At the r²SCAN level, SrMgGe [P4/nmm] shows an E_form of -0.64 eV/atom. According to r²SCAN, Li4Dy3BiS8 [R-3m] has an E_form of -1.80 eV/atom. According to r²SCAN, Sc2Pd3Al [P-3m1] has an E_form of -0.93 eV/atom. At the r²SCAN level, Li2BaAl2Ge2 [R-3m] shows an E_form of -0.48 eV/atom. According to r2SCAN+rVV10, Na4Ca2SnAs4 [Cc] has an E_form of -0.81 eV/atom. At the r²SCAN level, Mg2IrPt [P4/mmm] shows an E_form of -0.62 eV/atom. According to r²SCAN, La6Ir2PtN [P21/c] has an E_form of -0.91 eV/atom. At the r²SCAN level, LaPd6Si3 [Cmcm] shows an E_form of -0.76 eV/atom. At the PBEsol level, CoIrPd6Zn8 [I4/mmm] shows an E_form of -0.44 eV/atom. At the r2SCAN+rVV10 level, C14H28N2O4 [P-1] shows an E_form of -0.33 eV/atom. When AgGaS2 (I-42d) is measured, the formation enthalpy is -302.8 kJ/mol (298 K, EMF). According to r2SCAN+D3(BJ), AgGaS2 [R3m] has an E_form of -0.51 eV/atom. At the RPA@r2SCAN level, PtCoSi [F-43m] shows an E_form of -0.41 eV/atom. At the PET-OMat-S (machine-learned potential) level, LaYSbSe [P2/m] shows an E_form of -1.53 eV/atom. At the PBEsol level, Ge7Se6Te [C2/m] shows an E_form of -0.21 eV/atom. At the r²SCAN level, CsBa2TaNb2O10 [P4/mmm] shows an E_form of -3.10 eV/atom. According to r²SCAN, CaTe2O7 [Imma] has an E_form of -1.48 eV/atom. According to r²SCAN, Sc6AlAs2Se3 [C2/m] has an E_form of -1.49 eV/atom. At the r²SCAN level, Li3Tl2 [R-3m] shows an E_form of -0.27 eV/atom. At the r²SCAN level, TiNbSn2 [P1] shows an E_form of -0.25 eV/atom. At the r²SCAN level, Mg5ZrTa3 [C2/c] shows an E_form of 0.14 eV/atom. According to r2SCAN+D3(BJ), TiRh4Zn2Al [P4/mmm] has an E_form of -0.88 eV/atom. According to r2SCAN+D3(BJ), Ga5AlP3N3 [P3m1] has an E_form of -0.37 eV/atom. According to PBEsol, Zr2MoIn [P4/mmm] has an E_form of -0.26 eV/atom. According to r²SCAN, YPt7Ge2 [I4/mmm] has an E_form of -0.71 eV/atom. Measurements on NaNbO3 (Pbcm) find a formation enthalpy of -1315.9 kJ/mol, or -2.7277 eV/atom (298 K). According to r²SCAN, T2-phase NaNbO3 has an E_form of -2.73 eV/atom. At the MACE-MPA-0+D3(BJ) (machine-learned potential) level, La2AsN [Fd-3m] shows an E_form of -1.41 eV/atom. According to r²SCAN, LaNiRhSbAs [P4/nmm] has an E_form of -0.95 eV/atom. According to r2SCAN+rVV10, Nd14Bi6O15 [Immm] has an E_form of -2.94 eV/atom. According to r2SCAN+rVV10, C14H12FNO2 [Pc] has an E_form of -0.20 eV/atom. At the MACE-MPA-0 (machine-learned potential) level, ScSnIO6 [P312] shows an E_form of -1.60 eV/atom. In the lab, La2Zr2O7 (Fd-3m) shows a formation enthalpy of -4102 kJ/mol (powder, 298 K, high-temperature oxide melt drop solution calorimetry). According to PBE, pyrochlore La2Zr2O7 has an E_form of -3.49 eV/atom. At the r²SCAN level, RbLiBeF4 [P63] shows an E_form of -3.33 eV/atom.